| compound | symmetry | case | method | remark | result | measured |
|---|---|---|---|---|---|---|
| BaAlNbO5 | C2/c | F incorporated on the O sublattice, site 8f at 0.2 0.43 0.9 | HSE06 hybrid DFT | further charges may be stable | transition level above valence band (+1/0) 4.02 eV; transition level below conduction band (+1/0) 0.46 eV | - |
| K2PbHgO4 | P2/m | - | r2SCAN meta-GGA | - | energy above hull 22 meV/atom; cohesive energy 3.18 eV/atom; density 7.18 g/cm³; formation energy with spin-orbit coupling -1.099 eV/atom | - |
| CuAl2PSe2 | I-4m2 | - | r2SCAN meta-GGA | - | energy of formation -0.7 eV per atom | - |
| AgAuI2 | P63/mmc | - | r2SCAN meta-GGA | - | energy of formation -0.2 eV per atom | - |
| Nb8Pt | I4/mmm | - | r2SCAN meta-GGA | - | electrons per atom (filled shells, Nb 4d) 4.2; band centre from the Fermi level (filled shells, Nb 4d) -1.84 eV; electrons per atom (filled shells, Pt 5d) 8.8; band centre from the Fermi level (filled shells, Pt 5d) -4.25 eV | - |
| CrGa4 | Im-3m | electrons in the conduction band | r²SCAN+SOC | The undoped crystal's own electrons and holes change the coefficient by 10 μV/K or more up to 10²⁰ per cm³ at 300 K, up to 10²⁰ at 600 K and up to 10²⁰ at 900 K, and the second set's often at heavier doping and lower temperature too. Those values, of which some even have their sign reversed, hang on the overlap, and on giving electrons and holes the same relaxation time. HSE06 gives these bands no gap | Seebeck coefficient at 300 K (doping 1e+18 per cm³) 19 μV/K; Seebeck coefficient at 300 K (doping 1e+19 per cm³) 18 μV/K; Seebeck coefficient at 300 K (doping 1e+20 per cm³) 14 μV/K; Seebeck coefficient at 300 K (doping 1e+21 per cm³) -18 μV/K | - |
| Li2MgTi9O20 | Pm | - | r2SCAN meta-GGA | - | energy above hull 1 meV/atom; cohesive energy 6.47 eV/atom; density 3.64 g/cm³ | - |
| Sb(0001) on CaSnO3(001) | - | - | r²SCAN+rVV10 with HSE06 band edges | - | electron barrier 0.819 eV | - |
| ScIn2N3 | Cc | Pb substituting for In (site 2 of 2), 1 in 12 | HSE06 hybrid DFT | - | substitution energy 2.4 eV | - |
| Ba4CeV3O12 | Im-3m | - | HSE06 hybrid DFT | - | sizes of the largest moments within atomic spheres (V) 0.79 μB | - |
| InNbO3 | R-3 | holes | HSE06+SOC | - | Seebeck coefficient at 600 K (doping 1e+18 per cm³) 503 μV/K; Seebeck coefficient at 600 K (doping 1e+19 per cm³) 308 μV/K; Seebeck coefficient at 600 K (doping 1e+20 per cm³) 132 μV/K | - |
| Y6RhTe2 (101) | Pnma | terminated by Y over 2 Y | r²SCAN+rVV10 | - | work function 3.4 eV | - |
| KNaS | Pnma | at 300 K | r2SCAN meta-GGA | - | lattice thermal conductivity 2.0 W/(m K); isotopically pure lattice thermal conductivity 2.1 W/(m K); lattice thermal conductivity in 100 nm grains 1.7 W/(m K); lattice thermal diffusivity 1.3 mm²/s; isochoric heat capacity 1.58 MJ/(m³ K); heat capacity weighted anharmonic linewidth percent of frequency 3.2 | - |
| Y3Rh4Ge13 | Pm-3n | - | r2SCAN meta-GGA | - | net moment 0.0 μB per atom | - |
| ZnGa2HfS6 | P1 | - | r²SCAN+rVV10 | - | density 4.52 g/cm³; energy above competing phases 29 meV/atom; cohesive energy 4.43 eV/atom | - |
| Y6GeAs2Te3 | C2/m | - | r²SCAN+rVV10 | - | elastic constant (C11) 134 GPa; elastic constant (C12) 35.5 GPa; elastic constant (C13) 49.5 GPa; elastic constant (C22) 134 GPa; elastic constant (C23) 49.7 GPa; elastic constant (C33) 115 GPa | - |
| Hf4PtPd | P4/mmm | - | DFT (PBEsol) | - | volume 19 Å³ per atom | - |
| C18H18Cu3N18Na2O6 | P-1 | - | HSE06 hybrid DFT | - | calculated band gap 2.1 eV | - |
| BaTl2 | P63/mmc | - | r²SCAN+SOC | The undoped crystal's own electrons and holes change the coefficient by 10 μV/K or more up to 10²⁰ per cm³ at 300 K, up to 10²⁰ at 600 K and up to 10²¹ at 900 K, and the second set's often at heavier doping and lower temperature too. Those values, of which some even have their sign reversed, hang on the overlap, and on giving electrons and holes the same relaxation time. r2SCAN can close a real gap. HSE06 gives these bands no gap | undoped conductivity over relaxation time (300 K) 33 ×10¹⁸ per Ω m s; undoped conductivity over relaxation time (600 K) 41 ×10¹⁸ per Ω m s; undoped conductivity over relaxation time (900 K) 49 ×10¹⁸ per Ω m s | - |
| BaZn2O3 (310) | Cmc21 | - | r²SCAN+rVV10 | - | surface energy 1.1 J/m² | - |
| CaLaCu2Si4 | Amm2 | - | DFT (PBEsol) | without LO-TO splitting | top optical phonon 408 cm⁻¹ | - |
| LaIrSb | P63/mmc | - | DFT (PBEsol) | - | lowest optical phonon at the zone centre (negative if imaginary) 51.29 cm⁻¹ | - |
| galena (PbS) | - | - | r²SCAN+rVV10 | - | volume 26 Å³ per atom | volume 25.98 Å³/atom (200 K, diffraction) |
| Ga2SeS2 | Cc | - | r2SCAN meta-GGA | - | elastic constant (C46) -0.7 GPa | - |